Within r2SCAN meta-GGA, a-Fe39Co31Ta10B20 (remark: a learned potential made the glass; this method failed its lab check) is found to have a vibrational thermal conductivity at 300 K of 0.69 W/(m K).
Within r2SCAN+U shifted to the HSE06 gap, Cs3UF6 [C2/m] is found to have a refractive index at long wavelengths of 1.52, an electronic permittivity of 2.31, a refractive index at 589 nm of 1.54, a birefringence at long wavelengths of 0.004, a birefringence at 589 nm of 0.004 and an onset of direct absorption at 1 per μm of 3.23 eV.
Negative charge carriers (e⁻) in Hf7ZrO16 [I-4m2, tetragonal] was studied in r2SCAN+SOC, where its Seebeck coefficient at 300 K (doping 1e+18 per cm³) equals -594 μV/K, its Seebeck coefficient at 300 K (doping 1e+19 per cm³) equals -397 μV/K, its Seebeck coefficient at 300 K (doping 1e+20 per cm³) equals -212 μV/K and its Seebeck coefficient at 300 K (doping 1e+21 per cm³) equals -80 μV/K.
Within r2SCAN+rVV10, C6H9F6NdO9 [P-1] is found to have an electrons per atom (filled shells, Nd 5d) of 1.1, a band centre from the valence band top (filled shells, Nd 5d) of -3.66 eV, an electrons per atom (filled shells, H 1s) of 0.4, a band centre from the valence band top (filled shells, H 1s) of -5.84 eV, an electrons per atom (filled shells, C 2p) of 1.8 and a band centre from the valence band top (filled shells, C 2p) of -5.98 eV.
triiron aluminide [Fm-3m, cubic] was studied in r2SCAN meta-GGA, where its colour CIELAB (L*) equals 80.
Within r2SCAN meta-GGA, Cu6OF11 [P1, triclinic] is found to have an other spins edge below the valence band top of 0.06 eV and an other spins edge above the conduction band bottom of 0.69 eV.
Within r2SCAN+rVV10, Cmce P(010) on P42/m PdS(110) is found to have a work of separation of 0.35 J/m², a shortest distance across of 2.06 Å and an interface dipole of -1.57 eV.
Within the RPA on the spins' coupling (on r2SCAN+U's orbitals), NbV7Te8 [P-3m1] is found to have a lead of parallel spins by the RPA of -258 meV per magnetic atom.
NdPt2(111) deposited on lanthanum oxysulfide (0001) was studied in r2SCAN+rVV10, where its shortest distance across equals 2.19 Å.
Within HSE06 hybrid DFT, Pd2AgAl [P4/mmm, tetragonal] is found to have a formation energy of -0.75 eV/atom.
Within r2SCAN meta-GGA, Zr4PdAu [Cmmm] is found to have a density of states within about 0.2 eV of the Fermi level of 0.575 states/eV per atom, a Drude plasma energy (mean over directions) of 3.690 eV and a resistivity times mean free path, ρλ (mean over directions) of 19.34 10⁻¹⁶ Ω m².
Holes in SrSiF6 [R-3m] was studied in r2SCAN+SOC, where its Seebeck coefficient at 300 K (doping 1e+18 per cm³) equals 647 μV/K, its Seebeck coefficient at 300 K (doping 1e+19 per cm³) equals 449 μV/K, its Seebeck coefficient at 300 K (doping 1e+20 per cm³) equals 256 μV/K and its Seebeck coefficient at 300 K (doping 1e+21 per cm³) equals 93 μV/K.
Within DFT (PBEsol), AuPd2In [P4/mmm, tetragonal] is found to have an elastic constant C13 of 142.9 GPa, an elastic constant C33 of 223.5 GPa, an elastic constant C44 of 85.86 GPa, a Drude plasma energy (mean over directions) of 3.886 eV, a Drude plasma energy (in the basal plane) of 3.507 eV and a Drude plasma energy (along c) of 4.551 eV.
Experimentally, CaCu2O3 (Pmmn) has an ordered moment of 0.2 μB (for Cu). Within HSE06 hybrid DFT, CaCu2O3 [Pmmn, orthorhombic] is found to have a sizes of the largest moments within atomic spheres (Cu) of 0.67 μB.
InGa2Al2N5 [Cm, monoclinic] was studied in evGW@r2SCAN, where its theoretical band gap equals 3.14 eV.
Within r2SCAN meta-GGA, CaYMg [P4/nmm, tetragonal] is found to have a bulk modulus of 28 GPa.
Mg2Ta3WN6 [P63/mcm] was studied in r2SCAN meta-GGA, where its volume equals 10.1 Å³/atom.
K3TiF6 [P-1, triclinic] was studied in r2SCAN+U, where its mean Bader basin volume (K) equals 20.0 Å³, its mean Bader basin volume (Ti) equals 8.0 Å³ and its mean Bader basin volume (F) equals 16.8 Å³.
Within r2SCAN+rVV10, TlCuHgBr4 [P2_1/m, monoclinic] is found to have an energy above hull of 37 meV/atom, a cohesive energy of 2.46 eV/atom, a density of 6.64 g/cm³ and a formation energy with spin-orbit coupling of -0.555 eV/atom.
Sr2LaAlO5 [P21/c] (temperature: 300) was studied in HSE06 hybrid DFT, where its lattice thermal conductivity along c at 300 K by the Boltzmann equation in HSE06 equals 2.33 W/(m K).
C7H12Li2O11S [P-1, triclinic] was studied in r2SCAN+rVV10, where its electron mass (at 6° from [110]) equals 6.4 m_e.
Within r2SCAN meta-GGA, Ba2Sr2Pd [P4/mmm, tetragonal] is found to have a mean interband ε2 from 800 to 2500 nm of 25.
Within r2SCAN+rVV10, yttrium sesquicarbide (110) deposited on BaPdS2(110) (remark: this method failed a lab check: work of separation) is found to have a work of separation of 2.24 J/m².
Within r2SCAN meta-GGA, TaNi3S4 [P-43m] is found to have a states at the Fermi level per eV per atom of its element (Ni 3d) of 0.66, a states at the Fermi level per eV per atom of its element (Ta 5d) of 0.088 and a states at the Fermi level per eV per atom of its element (S 3p) of 0.11.
Within r2SCAN meta-GGA, MgGeIrO6 [P-31c, trigonal] is found to have an elastic constant (C11) of 326 GPa, an elastic constant (C12) of 133 GPa, an elastic constant (C13) of 75.4 GPa, an elastic constant (C33) of 160 GPa, an elastic constant (C44) of 64.2 GPa and an elastic constant (C15) of -7.1 GPa.
Within r2SCAN+rVV10, Zn2Ge2As3P [C2, monoclinic] is found to have a volume of 21.6 Å³/atom.
Within r2SCAN+U, ZnNi9O10 [P-1, triclinic] (600 K) is found to have a lattice thermal conductivity within one 100 nm grain (a) of 6.9 W/(m K), a lattice thermal conductivity within one 100 nm grain (b) of 6.8 W/(m K) and a lattice thermal conductivity within one 100 nm grain (c) of 6.6 W/(m K).
La4Ir6O19 [I23, cubic] was studied in r2SCAN meta-GGA, where its other spins edge below the valence band top equals 0.05 eV and its other spins edge above the conduction band bottom equals 0.01 eV.
PbV2(P2O7)2 [P-1, triclinic] was studied in r2SCAN+U, where its hole mass (at 2° from [1−1−1]) equals 3.1 m_e, its hole mass (at 17° from [110]) equals 12 m_e and its hole mass (at 14° from [1−11]) equals 35 m_e.
Within r2SCAN meta-GGA, Ta4InC3 [P6_3/mmc, hexagonal] is found to have a density of states within about 0.4 eV of the Fermi level of 0.273 states/eV per atom.
Within r2SCAN+rVV10, MnGeAsO [P4/nmm, tetragonal] is found to have a quadrupole coupling size (Ge) of 44.4 MHz, a highest NQR line (Ge) of 7.40 MHz, a field gradient Vzz (As) of -3.72 ×10²¹ V/m², a field gradient's asymmetry (As) of 0.00, a quadrupole coupling size (As) of 28.0 MHz and a highest NQR line (As) of 14.0 MHz.
hexagonal Ga2S3 [P61] was studied in r2SCAN meta-GGA, where its nearest neighbours (Ga–S) equals 2.20 Å.